Simulation summary

Q: What does DFT-r2SCAN give for Ti3NbAs2 (space group Pmm2, no. 25)?
A: The V/N is 16.2 Å3/atom.

Q: What does r2SCAN+rVV10 give for RbCuIn2Br8 (space group R-3, no. 148)?
A: The V/N is 31.0 Å3/atom.

Q: What does MACE-MPA-0 (machine-learned potential) give for Ca2HfNb3Ir4 (space group C222, no. 21)?
A: The V/N is 21.2 Å3/atom.

Q: What does DFT-r2SCAN give for TiW4 (space group C2/m, no. 12)?
A: The V/N is 15.9 Å3/atom.

Task: estimate the DFT-r2SCAN result for Ca5CAs2 (space group Cmcm).
Answer: V/N 32.3 Å3/atom

Q: What does DFT-r2SCAN give for Fe5Rh3 (space group Im-3m, no. 229)?
A: The V/N is 13.1 Å3/atom.

Q: What does r2SCAN+rVV10 give for C10H20N2NiS4 (space group P21/c)?
A: The V/N is 10.2 Å3/atom.

Task: estimate the SOGGA result for LaScNi2Sn2 (space group P-3m1, no. 164).
Answer: V/N 20.1 Å3/atom

Q: What does HISS give for Cs3RbAu2HCl (space group Pm, no. 6)?
A: The V/N is 42.8 Å3/atom.

Q: What does DFT-PBEsol give for BaScAuTe3 (space group P2_1/m, no. 11)?
A: The V/N is 29.6 Å3/atom.

Q: What does r2SCAN+U+rVV10 give for Rb2CuVCl6 (space group P-3m1, no. 164)?
A: The V/N is 24.3 Å3/atom.

Task: estimate the DFT-r2SCAN result for Y5Ni2Se2 (space group Cmce, no. 64).
Answer: V/N 23.0 Å3/atom

Q: What does DFT-r2SCAN give for SrPtAs2 (space group P2/m, no. 10)?
A: The V/N is 23.6 Å3/atom.

Q: What does DFT-r2SCAN give for Y3IrAl3SnGe (space group P-6)?
A: The V/N is 20.7 Å3/atom.

Task: estimate the DFT-HSE06 result for Mg2PbHg4Se7 (space group R3m, no. 160) (at a pressure of 4 GPa).
Answer: V/N 27.8 Å3/atom

Q: What does rVV10 give for alpha-PbO (space group P4/nmm) (+0.8% uniaxial strain along [100])?
A: The V/N is 20.8 Å3/atom.
In experiments on unstrained PbO (P4/nmm), the volume is 19.67 Å³/atom (182 K, diffraction).

Task: estimate the optPBE-vdW result for La2AsSe (space group P4/mmm, no. 123).
Answer: V/N 29.3 Å3/atom

Q: What does r2SCAN+rVV10 give for K2InNpCl6 (space group C2/m)?
A: The V/N is 33.1 Å3/atom.

Task: estimate the DFT-r2SCAN result for Zr2Pd9Cu (space group P4/mmm, no. 123).
Answer: V/N 15.4 Å3/atom

Task: estimate the DFT-r2SCAN result for Y4SnPTe2 (space group Cmmm) (P2/m order with 62% unlike pairs).
Answer: V/N 27.8 Å3/atom

Q: What does DFT-r2SCAN give for HfPt5Sb (space group P4/mmm)?
A: The V/N is 17.6 Å3/atom.

Task: estimate the DFT-r2SCAN result for DyFe6GaGe5 (space group P-6m2, no. 187).
Answer: V/N 14.3 Å3/atom

Task: estimate the PET-MAD-S 1.6+D3(BJ) (machine-learned potential) result for chalcopyrite AgAlS2 (space group I-42d).
Answer: V/N 20.9 Å3/atom
Measurements on it find a volume of 20.80 Å³/atom (diffraction).

Task: estimate the r2SCAN+U+rVV10 result for FeGeF4 (space group C2/c, no. 15).
Answer: V/N 13.9 Å3/atom

Task: estimate the r2SCAN+D3(BJ)-ATM+SOC result for CH4N2Se (space group Pmc2_1, no. 26).
Answer: V/N 11.8 Å3/atom

Q: What does rVV10 give for Sn3SSe2Te3 (space group P3m1, no. 156)?
A: The V/N is 28.7 Å3/atom.

Q: What does AM05 give for Ca2BiI (space group P3m1, no. 156)?
A: The V/N is 39.6 Å3/atom.

Task: estimate the rev-vdW-DF2 result for CrCl3 (space group C2/m).
Answer: V/N 22.2 Å3/atom
Measurements on CrCl3 (P3212) find a volume of 22.60 Å³/atom (diffraction).

Q: What does DFT-r2SCAN give for Al3Ge (space group Pm-3m, no. 221)?
A: The V/N is 16.5 Å3/atom.

Q: What does r2SCAN+U give for RbMgUBr6 (space group P-31c, no. 163)?
A: The V/N is 38.4 Å3/atom.

Task: estimate the DFT-r2SCAN result for Ca3MoO6 (space group R3, no. 146).
Answer: V/N 13.3 Å3/atom

Q: What does r2SCAN+U+rVV10 give for RbHg2TiBr8 (space group P-1)?
A: The V/N is 32.3 Å3/atom.